Calculated properties

1. SbVZr in P$\bar{3}$m1, non-spin-polarized: r2SCAN meta-GGA density 7.59 g/cm³, atomization energy per atom 4.61 eV atom⁻¹, total DOS at the Fermi energy 1.264 per eV per atom
2. hcp sodium: DFT (PBEsol) compression modulus 8 GPa [lab value: Na (Im-3m): bulk modulus 6.4 GPa (298 K)]
3. ZrNbCN in P3m1: DFT (PBEsol) elastic Debye temperature θ$_{D}$ 674.4 K
4. Al3NP2 in P3m1: DFT (PBEsol) lowest Γ-point phonon frequency excluding acoustic modes (imaginary reported as negative) 86.78 1/cm
5. ordered Cs$_{0.5}$Rb$_{0.5}$Au in C2/c, compare: mixture: RPBE against the same mixture RPBE reaction energy for formation from the competing phases 49 meV atom⁻¹
6. AlCaMg in Imma: r2SCAN meta-GGA fraction of incident solar radiation absorbed by a flat surface 30 %, Q$_{LSP}$ (−ε′/ε″) at 250 nm 1.08, reflectance R at λ = 250 nm 58 %, daylight transmittance at a film thickness of 10 nm 33 %, variation of reflectance R with polarisation at 250 nm 3 points
7. GaGe$_{2}$Te in P$\bar{3}$m1: r²SCAN+D4 E$_{form}$ -0.21 eV atom⁻¹
8. LaPd$_{3}$ in I4/mmm: phonons alone in r²SCAN, at 300 K mean free path of conduction electrons at 300 K with the r2SCAN meta-GGA 5.1 nm
9. K2TiWO6 in R3m: r²SCAN, static, by perturbation theory static powder d$_{eff}$ 19.95 pm/V, maximum co-polarised NLO coefficient d in the static limit 25.56 pm/V
10. KNaB$_{2}$C$_{2}$N$_{2}$H$_{6}$ in P$\bar{3}$m1: HSE06 hybrid DFT computed bandgap energy 7.00 eV
11. antiperovskite Ca$_{3}$NSn: r2SCAN meta-GGA near-Fermi-level density of states (DOS, window half-width ≈ 0.2 eV) 0.694 states/eV per atom
12. Te$_{5}$Th$_{2}$ in I4/mmm: r²SCAN+rVV10 atomic volume 31.8 Å^3/atom
13. Hg$_{2}$NaPb$_{2}$Sr in P$\bar{6}$m2: DFT (PBEsol) bulk resistivity at room temperature 41.4 uOhm cm
14. O$_{8}$PbSe$_{2}$Tl$_{2}$ in R$\bar{3}$m: r²SCAN+rVV10 lowest Γ-point optical vibrational wavenumber -26 1/cm, highest phonon frequency at Γ with the non-analytical term correction 901 1/cm
15. zinc germanium nitride in R$\bar{3}$m: DFT (PBE) lowest Γ-point phonon frequency excluding acoustic modes (imaginary reported as negative) 96.05 1/cm
16. InAlN2 in P3m1, +1% uniaxial strain along [0001]: DFT (PBEsol) elastic strain energy 1.112 meV atom⁻¹, uniaxial stress σ (positive in tension) 2.867 GPa
17. HfSSe in P2$_{1}$/m: r²SCAN+rVV10 density 6.69 g/cm³, E$_{compound}$ − E$_{competing}$ phases 2 meV atom⁻¹, atomization energy per atom 5.83 eV atom⁻¹
18. ordered Ca$_{3}$GeSe$_{1.5}$S$_{2.5}$ in Pm: HSE06 hybrid DFT computed bandgap energy 1.32 eV
19. AlN$_{3}$ScY in P3m1: RPBE harmonic mean of the directional hole effective masses 0.434 m_0
20. RbF2 in I4/mmm: PBE0 largest atom-resolved magnetic moment 0.48 Bohr magnetons, net magnetization 0.00 T, FM stabilisation energy against the most favourable competing order 0.0 meV per magnetic atom
21. BaMg$_{2}$Sb$_{2}$ in P$\bar{3}$m1, (0001) biaxial strain, ε$_{∥}$ = +1.6%, ε$_{⊥}$ = 0: DFT (PBEsol) computed lowest direct band-gap energy E$_{dir}$ 1.357 eV
22. titanium in Fm$\bar{3}$m: r2SCAN meta-GGA bulk resistivity at room temperature 39.7 uOhm cm [lab value: Ti (P63/mmc): resistivity 42 μΩ cm (293 K, handbook value)]
23. SrPdZrSe3 in Cmcm: optB86b-vdW atomic volume 22.5 Å^3/atom
24. ordered Ga$_{0.5}$Al$_{0.5}$N in R3m: PBE0@PBE computed bandgap energy 4.65 eV